First-principles data

[r2SCAN+rVV10] Te3Cl2 (P2_1/c), neutral vacant Cl site, in the chlorine-rich limit, 4e position at fractional coordinates 0.22, 0.51, 0.67: formation energy without structural relaxation = 2.27 eV, ΔM_net = 1 μB
[r2SCAN+rVV10] Gd4Po3S4 (C2/m): CBM effective mass = 0.31 mₑ
[r2SCAN] Na4Be4AsP3 (I4mm), under an applied pressure of 3 GPa: atomic volume = 15.3 Å3/atom
[AM05] Hf3FeRh2 (P4/mmm), +2.4% biaxial strain in the (001) plane, other dimensions held: electronic DOS in a window of about ±0.2 eV centered on the Fermi energy = 0.789 states/eV per atom, spin polarisation of the electronic states near the Fermi level = 19.62 %, maximum local spin moment = 1.055 μB
[r2SCAN] Ba2GaO3F (P4/nmm): bulk/shear modulus ratio = 2.15, longitudinal sound velocity = 4.97 km s⁻¹, transverse elastic wave velocity v_t = 2.66 km s⁻¹, Debye velocity = 2.97 km s⁻¹, θ_Debye = 354 K, lower limit of lattice thermal conductivity = 0.91 W m-1 K-1
[PBEsol] YMnIn (C2/m): lowest ω_opt(Γ) (< 0 if imaginary) = 71.40 cm⁻¹
[r2SCAN] Li4Zn(NH2)6 (C222_1) (remark: signs depend on the cell's orientation): ionic Pockels coefficient r63 = -1.12 pm/V, ionic Pockels coefficient r52 = -0.79 pm/V, ionic Pockels coefficient r41 = -0.48 pm/V
[r2SCAN] Na2ZrSe3 (C2/m): atomic volume = 24.0 Å3/atom [measured: volume 23.81 Å³/atom (diffraction)]